## Ir3 Mo1 (P6_3/mmc), uniaxially strained by +3% along [1-100]
r2SCAN-L results
volume: 14.9 Å³ per atom
expt.: unstrained Ir3 Mo1 (P63/mmc): volume 14.29 Å³/atom (diffraction)

## Al1 Zr2 (I4/mcm)
r²SCAN results
volume: 21.0 Å³ per atom

## ilmenite NiTiO3 (R-3), +1.5% uniaxial strain along [1-100]
GGA-PBEsol results
remark: not the ground state
volume: 9.8 Å³ per atom
expt.: unstrained NiTiO3 (R-3): volume 10.08 Å³/atom (diffraction)

## As1 Ga2 In2 N3 (Pmm2)
PET-OMAD-S (machine-learned potential) results
volume: 15.8 Å³ per atom

## Au2 Nb1 Pd6 (Immm)
PET-OMAD-S (machine-learned potential) results
volume: 15.2 Å³ per atom

## Si1 V3 (Fm-3m)
r²SCAN results
volume: 13.0 Å³ per atom
expt.: Si1 V3 (Pm-3n): volume 13.03 Å³/atom (diffraction)

## Ta5FeRu4 (P4/mmm)
r²SCAN results
volume: 15.5 Å³ per atom

## C1 Mo2 (Pnnm)
PET-OMat-S (machine-learned potential) results
volume: 12.5 Å³ per atom

## P1 Ti1 V1 (Pnma)
r2SCAN+rVV10 results
volume: 13.6 Å³ per atom

## K1 Mn1 O8 Sn3 (Cm)
r2SCAN+U results
volume: 13.2 Å³ per atom

## Au1 Ga1 N2 Zr4 (P-6m2)
r²SCAN results
volume: 16.3 Å³ per atom

## B2 Co3 Zn2 (Cmmm)
MACE-MPA-0 (machine-learned potential) results
volume: 10.0 Å³ per atom

## SrCaO2 (R-3m)
r²SCAN results
volume: 15.5 Å³ per atom

## Al1 Mo1 Ta1 Ti1 (F-43m)
PET-OMAD-S (machine-learned potential) results
volume: 15.9 Å³ per atom

## KTeI3 (P1)
r2SCAN+rVV10 results
volume: 43.3 Å³ per atom

## At1 P1 Se1 (P2_1/c)
r2SCAN+rVV10 results
volume: 31.1 Å³ per atom

## wurtzite BP (P63mc), +3% uniaxial strain along [11-20]
GGA-PBEsol results
volume: 11.8 Å³ per atom
expt.: unstrained BP (F-43m): volume 11.77 Å³/atom (diffraction)

## Ni1 Sc1 Zr2 (Cmcm)
r²SCAN results
volume: 19.9 Å³ per atom

## Cl1 Y1 (C2/m)
HSE06+D3(BJ) results
volume: 26.8 Å³ per atom

## Cr1 Ta2 Zn1 (P4/mmm)
GGA-PBEsol results
volume: 15.0 Å³ per atom

## B2 Cs2 O7 U1 (C2/c)
r²SCAN results
volume: 17.5 Å³ per atom

## CaMg5As4 (P-3m1)
r²SCAN results
volume: 22.2 Å³ per atom

## NaYAs2O7 (C2)
WC results
volume: 14.5 Å³ per atom

## Au1 Cu2 Ta1 Te4 (P-42m)
r2SCAN+rVV10 results
volume: 27.0 Å³ per atom